Crystal & Symmetry & Case & Functional & Remark & Result & experimental value \\
\hline
α-SrAl2O4 & - & atoms: as cut & G0W0 from r2SCAN & - & calculated band gap by G0W0 7.39 eV & optical gap = 6.5 eV (onset of fundamental absorption in VUV spectra) \\
chalcopyrite MgSiP2 & I-42d, No. 122 & - & HSE06 & - & net moment 0.00 μB per atom & - \\
Al0.8Mg0.2O0.85N0.37 gate dielectric on 4H-SiC & - & - & r2SCAN with hybrid band edges & a learned potential made the glass & hole barrier 1.52 eV & - \\
monoclinic La2AlGe & P2_1/m, No. 11 & - & r2SCAN & - & electrons per atom (filled shells, La 5d) 2.1; band centre from the Fermi level (filled shells, La 5d) -1.52 eV; electrons per atom (filled shells, La 4f) 0.1; band centre from the Fermi level (filled shells, La 4f) -1.24 eV; electrons per atom (filled shells, Al 3p) 2.1; band centre from the Fermi level (filled shells, Al 3p) -1.75 eV & - \\
monoclinic Sr2SiS4 & P2_1/m, No. 11 & missing S atom, 4f site at (0.01, 0.5, 0.74) & r2SCAN with HSE06 band edges & further charges may be stable; By its imaginary polar vibration the perfect crystal would distort at 0 K, and these numbers are for the undistorted form & zero phonon line (hole capture at charge +1) 2.01 eV; classical barrier to nonradiative capture (hole capture at charge +1) 0.01 eV & - \\
Cr2O3(0001) covered by Ta4AlC3(0001) & - & - & r2SCAN+rVV10 & this method failed a lab check: work of separation & work of separation 2.90 J/m² & - \\
orthorhombic ZrTaIr2 & Amm2, No. 38 & - & r2SCAN & - & resistivity times mean free path along worst axis 25.6 ×10⁻¹⁶ Ω m² & - \\
RhCu2Zn & I-4m2 & - & r2SCAN & - & resistivity times mean free path along worst axis 11.8 ×10⁻¹⁶ Ω m² & - \\